Computed values

triclinic HfZrTiTe3S3 (space group P1, no. 1) | optB88-vdW | calculated energy band gap: 0.00 eV
tetragonal La2Sb (space group P4/nmm, no. 129) | vdW-DF-cx | electronic DOS in a window of about ±0.2 eV centered on the Fermi energy: 1.171 states/eV per atom
orthorhombic InCrO4 (space group Cmcm, no. 63) | r2SCAN+U | avg. Bader vol. (In): 11.7 Å^3 | avg. Bader vol. (Cr): 7.8 Å^3 | avg. Bader vol. (O): 14.9 Å^3
CsKBiO3 (space group C2/c) | DFT (r2SCAN) | Cs 5p orbital occupancy per atom: 5.9 | EF-referenced center of mass of the occupied Cs 5p partial DOS: -9.25 eV | K 3p orbital occupancy per atom: 5.9 | EF-referenced center of mass of the occupied K 3p partial DOS: -13.77 eV | Bi 6s orbital occupancy per atom: 1.4 | EF-referenced center of mass of the occupied Bi 6s partial DOS: -9.62 eV
chalcopyrite copper aluminum ditelluride, tellurium antisite on the aluminum site (Te_Al), growth conditions giving the lowest defect formation energy | r2SCAN+rVV10 with HSE06 band edges | formation energy with the Fermi level at midgap: 1.45 eV
trigonal EuZn2Sb2 (space group P-3m1, no. 164) | r2SCAN+rVV10 | Fermi-level DOS including spin-orbit effects: 0.18 per eV per atom
AgInS2 (space group Pna21) | an optimally tuned hybrid (PBE-based) | SR exact-exchange weight from optimal tuning: 26.5 % | Wannier spread Ω of the orbital used for tuning: 2.15 Å²
rhombohedral BaPdMnGa (space group R3m, no. 160) | TPSS | magnetization M: 0.94 μB per atom
orthorhombic stannous fluoride, CB electrons | r2SCAN + spin-orbit coupling | thermopower at 600 K for a doping level of 1e+18 cm⁻³: -670 uV/K | thermopower at 600 K for a doping level of 1e+19 cm⁻³: -472 uV/K | thermopower at 600 K for a doping level of 1e+20 cm⁻³: -280 uV/K | thermopower at 600 K for a doping level of 1e+21 cm⁻³: -121 uV/K
monoclinic C16H6O8Pb2 (space group C2/m, no. 12), oxygen vacancy defect (Vac_O), Wyckoff 8j, x = 0.12, y = 0.13, z = 0.33, at equilibrium with the decomposition phases | r2SCAN+rVV10 with HSE06 band edges | energy of formation for net charge +2 with the electron chemical potential at the VBM: 0.50 eV | energy of formation for net charge +1 with the electron chemical potential at the VBM: 1.00 eV | energy of formation for net charge 0 with the electron chemical potential at the VBM: 2.21 eV | energy of formation for net charge -1 with the electron chemical potential at the VBM: 4.97 eV
orthorhombic Hf5Zr5Sn6 (space group Amm2, no. 38) | DFT (r2SCAN) | avg. Bader vol. (Hf): 17.4 Å^3 | avg. Bader vol. (Zr): 19.2 Å^3 | avg. Bader vol. (Sn): 28.9 Å^3
monoclinic Cs2CeBr4Cl2 (space group C2/m, no. 12) | r2SCAN+rVV10 | root-mean-square displacement of cesium atoms along a at 298 K: 0.170 Å | rms displacement of Cs along the b axis at 298 K: 0.189 Å | Cs c-axis RMS displacement at 298 K: 0.181 Å | root-mean-square displacement of cerium atoms along a at 298 K: 0.128 Å | rms displacement of Ce along the b axis at 298 K: 0.126 Å | Ce c-axis RMS displacement at 298 K: 0.148 Å
rhombohedral dibarium nitride (Ba2N) (space group R-3m, no. 166) | linear response in r2SCAN | λ: 0.40
La/InGaAs2(001) metal-semiconductor junction | DFT (r2SCAN) | interfacial energy γ: -3.96 J/m^2
monoclinic RbUO3Cl (space group P2_1/m, no. 11), +3% uniaxial deformation along [100], cell otherwise fixed | PBEsol+SOC | strain energy per atom: 2.806 meV atom⁻¹ | uniaxial stress (+ tensile, − compressive): 1.392 GPa
tetragonal SrMgSb (space group I4/mmm, no. 139), fixed CaMgSb cell | TM | electronic DOS in a window of about ±0.2 eV centered on the Fermi energy: 0.289 states/eV per atom
inverse spinel magnesium ferrite (space group P4_122, no. 91) | r2SCAN+U | first-neighbor distance r(Fe–O): 1.89 Å | first-neighbor distance r(Mg–O): 2.06 Å
monoclinic Sc2Co17C2 (space group C2/m, no. 12) | DFT (r2SCAN) | Drude plasma energy ħΩ_p: 2.66 eV | root-mean-square Fermi velocity: 1.89 ×10⁵ m/s | product of resistivity and mean free path: 16.6 ×10⁻¹⁶ Ω m² | ωp,min: 2.45 eV | ωp,max: 2.96 eV | ρλ product along the best axis: 14.0 ×10⁻¹⁶ Ω m²
InMo on amorphous Al2O3 | r2SCAN with HSE06 band edges (remark: a learned potential made the glass; doubtful) | hole barrier height: 4.411 eV
cubic strontium yttrium oxide (SrY2O4) (space group Fd-3m, no. 227) | DFT (r2SCAN) | average volume per atom: 16.7 Å3/atom [expt.: SrY2O4 (Pnma): volume 14.58 Å³/atom (diffraction)]
YTe2 (space group P4/nmm), neutral Te vacancy (5-fold site), 24-atom cell, Y-rich | vdW-DF-C09 (remark: doubtful: it includes the strain energy of another functional's geometry) | defect formation enthalpy ΔHf: 1.87 eV
Ga2AlB2Sb5 (space group R3m) | MACE-MPA-0 (machine-learned potential) | frequency of the lowest Γ-point optical mode (negative values denote imaginary frequencies): 33.41 cm⁻¹
AlScON glass (38.8 at.% Al, 4.3 at.% Sc, 41.6 at.% O and 15.4 at.% N) | r2SCAN+rVV10 (remark: a learned potential made the glass; this method failed its lab check; its conductivities tend to be low) | Allen-Feldman thermal conductivity at 100 K: 0.559 W/mK | Allen-Feldman thermal conductivity at 150 K: 0.897 W/mK | Allen-Feldman thermal conductivity at 200 K: 1.16 W/mK | Allen-Feldman thermal conductivity at 250 K: 1.35 W/mK | Allen-Feldman thermal conductivity at 400 K: 1.66 W/mK | Allen-Feldman thermal conductivity at 500 K: 1.77 W/mK
orthorhombic Sr3In2Ga3 (space group Cmcm, no. 63) | DFT (r2SCAN) | average volume per atom: 27.6 Å3/atom
tetragonal BaCaSb (space group P4/nmm, no. 129) | r2SCAN+rVV10 | volume magnetization μ0M: 0.10 T | spin polarization ratio at the Fermi level: 84 %
V5MoGeSi (space group Pmm2) | DFT (r2SCAN) | K0: 212 GPa
monoclinic Ca2NpMoO6 (space group P2_1/c, no. 14) | r2SCAN+U | valence band effective density of states Nv at 300 K: 2.1e+20 per cm³ | energy separation to the next valence band of the same spin: 0.00 eV | magnitude of the VBM offset between spin channels: 2.30 eV
Ba3Ir2H12 (space group P-3m1), electrons | HSE06 + spin-orbit coupling | thermopower at 300 K for a doping level of 1e+18 cm⁻³: -614 uV/K | thermopower at 300 K for a doping level of 1e+19 cm⁻³: -418 uV/K | thermopower at 300 K for a doping level of 1e+20 cm⁻³: -239 uV/K | thermopower at 300 K for a doping level of 1e+21 cm⁻³: -89 uV/K
Ba3Sc2Bi4 (space group C2/m), at 300 K | r2SCAN+rVV10 | phonon thermal conductivity: 1.0 W/mK | isotope-pure lattice thermal conductivity (LTC): 1.1 W/mK | lattice thermal conductivity at a grain size of 100 nm: 0.84 W/mK | lattice thermal diffusivity: 1.0 mm²/s | volumetric heat capacity at constant volume: 1.04 MJ/(m³ K) | heat-capacity-weighted anharmonic linewidth (% of frequency): 1.4
cubic Ra2LaPaO6 (space group Fm-3m, no. 225) | DFT (r2SCAN) | highest-frequency O NQR line: 0.587 MHz
FeCoRuGe (space group F-43m) | DFT (r2SCAN) | fractional change in magnetic moment per fractional change in volume: 0.22 | bulk modulus B: 223 GPa
monoclinic Ba3MnSb2O9(110) (space group C2/c, no. 15), top layer half a plane of Ba2Mn2, then O, from the bulk band edges | r2SCAN+U | E_vac − E_CBM: 1.03 eV